| Formula | Symmetry | System | measured | Theory | Remark | Result |
|---|---|---|---|---|---|---|
| rhombohedral Fe₃VHf₂(0001) surface | R3̄m, rhombohedral | outermost layer 3 Fe, subsurface Hf | - | DFT-r2SCAN | - | electron work function 4.48 eV |
| amorphous Si-P-Ca-O (cation ratio Si:P:Ca = 70:16:14) | - | - | - | r2SCAN+rVV10 | a learned potential made the glass; the cells have voids | Cahill minimum lattice thermal conductivity at 300 K 1.0 W/mK; high-temperature limit of the Cahill-Pohl minimum thermal conductivity 1.2 W/mK; P-wave velocity VP 5.61 km/s; shear-wave velocity VS 3.29 km/s |
| cubic Mn₂WNb | Pm3̄m, cubic | - | - | DFT-PBEsol | - | atomic volume 13.4 Å³ per atom |
| monoclinic AgSrO₂ | C2/m, monoclinic | - | - | DFT-r2SCAN | - | atomic volume 15.4 Å³ per atom |
| monoclinic W₂Fe₂Ca₃O₁₂ | Pm, monoclinic | - | - | r2SCAN+U | - | abs(m_spin) on Fe (SOC) 4.00 Bohr magnetons |
| tetragonal SnMgCu₂Te₄ | I4̄, tetragonal | - | - | r2SCAN+rVV10 | - | theoretical density 5.49 g/cc; E_compound − E_competing phases 30 meV atom⁻¹; cohesive energy per atom 3.28 eV per atom |
| orthorhombic CuBi₂KS₄ | Cmc2₁, orthorhombic | - | volume 24.71 Å³/atom (diffraction) | DFT-r2SCAN | - | atomic volume 24.9 Å³ per atom |
| triclinic BP₂H₅ | P1, triclinic | - | - | r2SCAN+rVV10 | - | dNN(B–H) 1.21 Å; dNN(P–H) 1.41 Å |